r²SCAN+rVV10 with HSE06 band edges predicts that hexagonal ZnS(10-10) [4H polytype]/YInO3(11-20) has a valence band offset of the film with respect to the substrate of 1.31 eV and a conduction band offset of the film with respect to the substrate of 1.18 eV.

DFT (r2SCAN) predicts that Mn substituting for Fe in FeCo2Ga (Fm-3m) (1 in 8) has a density of states within about 0.4 eV of the Fermi energy of 0.527 states/eV per atom, a spin polarisation in the vicinity of the Fermi level of -25.56 % and a maximum atom-resolved spin moment of 3.251 μB.

DFT (r2SCAN) predicts that Au5Zn4 (No. 193) has an Au 5d partial density of states at the Fermi level per eV per Au atom of 0.063 and a Zn 3d partial density of states at the Fermi level per eV per Zn atom of 0.005.

HSE06 + spin-orbit coupling gives β-PbO2 (P42/mnm) an undoped thermopower S at 300 K with relaxation time inversely proportional to the DOS of -117 uV/K, an undoped thermopower S at 600 K with relaxation time inversely proportional to the DOS of -84 uV/K and an undoped thermopower S at 900 K with relaxation time inversely proportional to the DOS of -69 uV/K.

DFT (r2SCAN) predicts that potassium metaantimonate (KSbO3) (No. 148) (at a temperature of 300 K) has a 50% thermal conductivity accumulation frequency at 100 nm grain size of 75 1/cm and a 90% thermal conductivity accumulation frequency at 100 nm grain size of 277 1/cm.

rSCAN gives InMg7 (No. 225) a density of states within about 0.2 eV of the Fermi energy of 0.399 states/eV per atom.

DFT (r2SCAN) predicts that HfCu6Zn6 (Immm) has a σ_abs/V for a small spherical nanoparticle in water at λ = 400–700 nm of 22 μm²/μm³ and a σ_abs/V for a small spherical nanoparticle in water at λ = 700–1350 nm of 2.8 μm²/μm³.

DFT (r2SCAN) predicts that Na3O4Pu (No. 65) has a hole mass parallel to the c-axis of 3.1 m₀.

hybrid DFT (HSE06) gives Cd2Te7Zn5 (No. 1) a calculated width of the largest electronic gap close to EF of 1.927 eV and a calculated gap between the highest occupied and lowest unoccupied levels of 1.927 eV.

PET-MAD-S 1.6 (machine-learned potential) gives RuPb2 (I4/mcm) a wavenumber of the lowest-lying optical phonon at the Brillouin zone centre (negative if imaginary) of 50.18 1/cm.

Measurements on CrSi2 (P6422) at ambient pressure find a volume of 12.02 Å³/atom (diffraction). LAK predicts that C40 chromium disilicide (at 5 gigapascals) has a cell volume per atom of 11.5 Å³/atom.

DFT (r2SCAN) gives CoHf2V3 (No. 166) (remark: metallic, and in good metals electrons carry most of the heat) an electronic thermal conductivity from the Wiedemann–Franz law at 300 K of 21 W/m·K, a bulk modulus divided by modulus of rigidity of 2.55, a longitudinal wave speed cL of 5.11 km s⁻¹, a shear-wave speed cs of 2.59 km s⁻¹, a vm of 2.91 km s⁻¹, a Debye temperature of 348 K and a κL,min of 0.92 W/m·K.

DFT (r2SCAN) predicts that Hf25.9Y14O34.9N25.3 glass (remark: a learned potential made the glass) has a static relative permittivity of 24.0.

r²SCAN+rVV10 gives Sc6In2N (Fm-3m) a calculated band gap of 0.00 eV.

PET-OMAD-S (machine-learned potential) predicts that SrRuIrAs2 (I-4m2) has a wavenumber of the lowest-lying optical phonon at the Brillouin zone centre (negative if imaginary) of 90.43 1/cm.

DFT (r2SCAN) predicts that B6O13Zn4 (No. 217) has an energy above the ground-state hull of 0.0 meV per atom, an energy of cohesion of 5.78 eV per atom and a crystallographic density Dx of 4.27 g cm⁻³.